DFT results

Calculations on Mo2Te3Se in P3m1 (at 300 K) with r2SCAN+rVV10 yield a frequency below which heat is carried in 100 nm grains (50%) of 69 cm-1 and a frequency below which heat is carried in 100 nm grains (90%) of 113 cm-1.

Calculations on ScRu₂Sn in Fm3̄m, no. 225 with DFT (r2SCAN) yield an energy of formation of -0.54 eV per atom.

Calculations on Ce2Pt8P in Amm2 with DFT (r2SCAN) yield a sizes of spin moments (with spin-orbit coupling, Ce) of 0.84 μB and a net spin moment (with spin-orbit coupling) of 1.65 μB per formula unit.

Calculations on VMnFeAl in F-43m with DFT (r2SCAN) yield a magnetisation of 0.89 T and a spin polarisation at Fermi level of -24 %. Experiment gives VMnFeAl (F-43m) a saturation moment per atom of 0.21 μB (quaternary Heusler with Fe/Mn disorder, 3 K, isothermal magnetization).